Ni2GaS3 (Cc) / r²SCAN / mean absorption of a small sphere in water from 400 to 700 nm: 12.3 μm² per μm³
rhombohedral ordered K0.5Na0.5HgBr3 (R-3) / PBEsol / elastic constant C33: 15.40 GPa / elastic constant C44: 3.63 GPa / Poisson's ratio (Hill average): 0.315 / longitudinal speed of sound in a polycrystal: 1.982 km/s / transverse speed of sound in a polycrystal: 1.029 km/s / elastic Debye temperature: 105.1 K
orthorhombic Ag2NO3Cl (Pnma) / r²SCAN / volume: 15 Å³ per atom [experiment: volume 15.18 Å³/atom (diffraction)]
orthorhombic HfZr2C3 (Immm) / PBEsol / formation energy: -1.0 eV per atom
Cr3Co (Pm-3n), (100) surface, ending in Cr over Cr2Co and, on the other side, ending in Cr2Co over Cr / r²SCAN / mean surface energy: 2.60 J/m² / mean tensile surface stress averaged over directions: -1.3 N/m
SnHPO3 (P21/c) / r2SCAN+rVV10 / formation energy: -1.7 eV per atom
cubic ZnRhMn2 (F-43m) / r²SCAN / interband ε2 (0.5 eV): 42 / interband ε2 (0.75 eV): 42 / interband ε2 (1 eV): 31 / interband ε2 (1.25 eV): 27 / interband ε2 (1.5 eV): 25 / interband ε2 (2 eV): 21
trigonal Fe2CuBa3O9 (P-3m1) / HSE06 / sizes of the largest moments within atomic spheres (Fe): 3.44 μB / sizes of the largest moments within atomic spheres (Cu): 0.79 μB / sizes of the largest moments within atomic spheres (O): 0.17 μB
CaTi4O8 (C2/m) / r2SCAN+U / calculated least direct gap: 0.70 eV
orthorhombic ordered Ge0.5Si0.5O2 (Pmmm) / PBEsol (remark: without LO-TO splitting) / highest zone-center phonon frequency: 893 cm⁻¹
monoclinic PaDySe4 (C2/m) / r2SCAN+rVV10 / volume: 30 Å³ per atom
Ni2CuSb, (110) film, about 10 Å thick / LDA / calculated band gap: 0.0 eV
C14 Laves phase Au2K / r2SCAN, harmonic / top of the phonon spectrum by r2SCAN: 164 cm⁻¹ / lowest phonon among the waves that double the cell (negative if imaginary) by r2SCAN: 22 cm⁻¹ / ratio of the lowest phonon gap's upper edge to its lower (1 if there is no gap) by r2SCAN: 1 / root-mean-square displacement of Au along one axis at 0 K by r2SCAN: 0.03727 Å / mean frequency of Au's vibrations by r2SCAN: 73 cm⁻¹ / mean force constant of Au by r2SCAN: 72 N/m
tetragonal In2TeS2 (I41md) / r2SCAN+rVV10 / distance to the next valence band: 0.00 eV
orthorhombic Rb2O2H2SeCl4 (Cmc21) / r²SCAN / electrons per atom (filled shells, Rb 4p): 6.0 / band centre from the valence band top (filled shells, Rb 4p): -8.59 eV / electrons per atom (filled shells, O 2p): 4.9 / band centre from the valence band top (filled shells, O 2p): -3.10 eV / electrons per atom (filled shells, H 1s): 0.3 / band centre from the valence band top (filled shells, H 1s): -6.69 eV
monoclinic BiPdCs2Sb (C2/m), 2 + 2 superlattice / r²SCAN / mean electron effective mass: 0.31 electron masses
chalcopyrite SnBeAs2, hole transport / HSE06+SOC / Seebeck coefficient at 600 K (doping 1e+18 per cm³): 523 μV/K / Seebeck coefficient at 600 K (doping 1e+19 per cm³): 332 μV/K / Seebeck coefficient at 600 K (doping 1e+20 per cm³): 167 μV/K / Seebeck coefficient at 600 K (doping 1e+21 per cm³): 66 μV/K
double perovskite ScKCs2Cl6, hole transport / r2SCAN+SOC / Seebeck coefficient at 300 K (doping 1e+18 per cm³): 746 μV/K / Seebeck coefficient at 300 K (doping 1e+19 per cm³): 548 μV/K / Seebeck coefficient at 300 K (doping 1e+20 per cm³): 350 μV/K / Seebeck coefficient at 300 K (doping 1e+21 per cm³): 154 μV/K
orthorhombic IrAsSe (Pca21) / r2SCAN+SOC / undoped Seebeck coefficient (900 K): -181 μV/K
HfMoSe2Te2 (P-6m2) / r2SCAN+rVV10 / lowest optical phonon at the zone centre (negative if imaginary): 18.79 cm⁻¹
WMo2Te2Se4 (P3m1) / r2SCAN+rVV10 / volume: 23 Å³ per atom
tetragonal Ni2Co (I41/amd) / r²SCAN / mean Bader basin volume (Co): 10.3 Å³ / mean Bader basin volume (Ni): 10.7 Å³
orthorhombic Ta13Ge2 (Pnnm), no spin / r²SCAN / volume: 18 Å³ per atom
rock salt silver bromide / PBE0 / Debye temperature: 142 K [experiment: Debye temperature 140 K (calorimetric, Debye fit near T = 0.3 theta)]